HSE06 predicts that SrHI2 (C2/m, #12) has a theoretical band gap of 4.8 eV.
HSE06 predicts that PdSe2F (C222_1, #20) (+3% uniaxial strain along [100]) has a theoretical band gap of 0.0 eV.
v2-sregTM gives cubic perovskite BaMoO3 (Pm-3m, #221) (+2.4% biaxial strain in the (001) plane) a theoretical band gap of 0.0 eV.
HSE06 predicts that TlIn3Br4 (Cmmm, #65) has a theoretical band gap of 1.6 eV.
HSE06 predicts that KBa2Nb3O10 (P4/mmm, #123) has a theoretical band gap of 2.8 eV.
SG4 gives Zr2GeC MAX phase (P6_3/mmc, #194) a theoretical band gap of 0.0 eV.
HSE06 gives Na4InSbO6 (C2, #5) a theoretical band gap of 4.1 eV.
HSE06 gives ordered Mg0.2Cd0.2Hg0.6S (R3m, #160) (-4.5% biaxial strain in the (10-10) plane) a theoretical band gap of 1.0 eV.
HSE06 predicts that AsTeSe2 (P1, #1) has a theoretical band gap of 1.0 eV.
GW (G0W0 from r²SCAN) predicts that ordered W0.5Mo0.5S2 (P-6m2, #187) has a theoretical band gap of 1.4 eV. Experimentally, W0.5Mo0.5S2 (alloy, P63/mmc) has a band gap of 1.4 eV (photoluminescence at ambient conditions).
HSE06 predicts that Na4Ce3HoS8 (R-3m, #166) (remark: 4f levels left out) has a theoretical band gap of 2.8 eV.
HSE06 predicts that LiTlCoF6 (P4_2nm, #102) has a theoretical band gap of 2.6 eV.
DSH gives barium hexafluorostannate (R-3m, #166) a theoretical band gap of 11.2 eV.
r2SCAN predicts that bilayer Ruddlesden–Popper La3Ni2O7 (Cmcm, #63) has a theoretical band gap of 0.4 eV.
HSE06 gives Pt4GaSb (P4/mmm) a theoretical band gap of 0.0 eV.
r²SCAN+rVV10 gives C4H8N2S2 (C2/c) a theoretical band gap of 3.8 eV.
r2SCAN predicts that Ca5NpN5 (C2/m) has a theoretical band gap of 1.3 eV.
HSE06 predicts that Ag2MnTeO6 (R3) has a theoretical band gap of 2.5 eV.
WC gives RbGaF3 (P-1, #2) a theoretical band gap of 5.0 eV.
HSE06 predicts that SrYCuTe2Se (Cmcm, #63) has a theoretical band gap of 1.3 eV.
HSE06 gives Rb2AuH (R-3m, #166) (on the lattice of Cs2AuH) a theoretical band gap of 3.1 eV.
LDA gives Cu2InNiF8 (Cmmm, #65) a theoretical band gap of 0.0 eV.
HSE06 gives AgCuPa2N4 (P-6m2, #187) a theoretical band gap of 2.8 eV.
HSE06 gives AgPd2Se4 (Fd-3m, #227) a theoretical band gap of 0.0 eV.